1. rock-salt LiBr (#225): PBEsol compression modulus 29 GPa [lab value: bulk modulus = 23.8 GPa (rocksalt, 293 K)]
2. ReBe4N5 (#9), compare: mixture: LDA V0 (LDA) 8.24 Å3/atom, formation energy in the local density approximation -0.912 eV/atom
3. Ni2LaSi2 (#139): PBEsol compression modulus 132 GPa
4. CaSSe4 (#63): PBEsol heat of formation -0.47 eV/atom
5. HgRb2S2 (#55): HSE06 calculated band gap 3.20 eV
6. BiBaLiTe (#139): r2SCAN+rVV10 width of the transparency window above the lowest plasmon 0.00 eV, chroma in the L*a*b* color space 30, L* 51, a* value 30, b* color value (+ yellow, − blue) -2
7. Ca3LiN (#160): PBEsol heat of formation -0.46 eV/atom
8. Bi4PdLaNa2 (#129): r2SCAN+rVV10 magnetic moment 0.00 μB/atom
9. zinc-blende ZnS, -0.75% [111] uniaxial strain: MACE-MPA-0 (machine-learned potential) atomic volume 20.1 Å3/atom [lab value: unstrained ZnS (F-43m): volume = 20.51 Å³/atom (diffraction)]
10. SnPtF6 (#148): r2SCAN crystallographic density Dx 6.19 g/cm3, cohesion energy 3.79 eV/atom
11. Mo2VSi6 (#21): r2SCAN heat of formation -0.45 eV/atom
12. HfCuSiAs (P4/nmm): r2SCAN atomic volume 15.9 Å3/atom
13. Sr2SiO4 (#11), NSP calculation: r2SCAN crystallographic density Dx 4.28 g/cm3, cohesion energy 6.03 eV/atom [lab value: Sr2SiO4 (phase not stated): density = 4.5 g/cm³]
14. YZrTaO6 (Cc): r2SCAN crystallographic density Dx 7.04 g/cm3, ΔE vs. competing phases 35 meV/atom, cohesion energy 7.46 eV/atom
15. Bi2LuO4I (#123): PET-OMat-S+D3(BJ) (machine-learned potential) atomic volume 17.8 Å3/atom [lab value: volume = 17.89 Å³/atom (diffraction)]
16. MgTb6O6Cl8 (#164): HSE06 (remark: 4f levels left out) calculated lowest direct bandgap 6.22 eV
17. CaGeN2 (#166): PBEsol atomic volume 17.2 Å3/atom
18. LiZn2BO4 (Pc): GW (G0W0 from r2SCAN) calculated band gap 5.64 eV
19. half-Heusler LiZnAs (F-43m): mBJ calculated band gap 1.76 eV [lab value: band gap = 1.51 eV]
20. fluorite CdF2 (#225), -3% [001] uniaxial strain: PBE total energy per atom referenced to zero strain 5.885 meV/atom, axial stress under uniaxial loading (tensile positive) -4.115 GPa
21. orthorhombic antiperovskite Ca3SiO (#62): G0W0 from r2SCAN lowest direct Eg^QP (G0W0 from r2SCAN) 0.83 eV, offset of the smallest direct gap above the band gap in G0W0 starting from r2SCAN 0.00 eV [lab value: band gap = 0.87 eV (powder, diffuse reflectance)]
22. W2Zr (#227), biaxially strained by -1% in the (110) plane: MACE-MPA-0 (machine-learned potential) total energy per atom referenced to zero strain 4.366 meV/atom, average of the two in-plane principal stresses (tension taken as positive) -3.743 GPa
23. NiAgBr3 (#148): r2SCAN+rVV10 maximum on-site magnetic moment 1.52 Bohr magnetons, Js 0.00 T, min(E_non-FM) − EFM -4 meV per magnetic atom
24. B1 CdO: HSE06+D3 heat of formation -1.09 eV/atom [lab value: formation enthalpy = -61.7 kcal/mol (monteponite, 298 K)]
25. Li2SrTiO4 (Ama2): r2SCAN crystallographic density Dx 3.67 g/cm3, ΔE vs. competing phases 43 meV/atom, cohesion energy 5.51 eV/atom
26. HfO2 (P42/nmc): r2SCAN calculated lowest direct bandgap 5.34 eV [lab value: HfO2 (monoclinic, P21/c): smallest direct gap = 5.61 eV (powder, 300 K, diffuse reflectance)]
27. Rh2H3 (#115): r2SCAN crystallographic density Dx 9.17 g/cm3, cohesion energy 3.54 eV/atom, DOS at EF 0.705 per eV per atom
28. InB5O8(OH)2 (C2): r2SCAN, of the electrons alone, at long wavelengths index of refraction 1.724, refractive index anisotropy (Δn) 0.053
29. Ba2BiScO6 (Fm-3m): G0W0 from r2SCAN calculated Eg,dir − Eg (G0W0, no excitonic effects) 0.00 eV
30. Al6Pt5Lu3 (#139): r2SCAN heat of formation -1.06 eV/atom
31. NbSr3Sb3O (#62): HSE06 calculated lowest direct bandgap 1.29 eV
32. FeOsO4 (P2/c): r2SCAN+U Js 0.37 T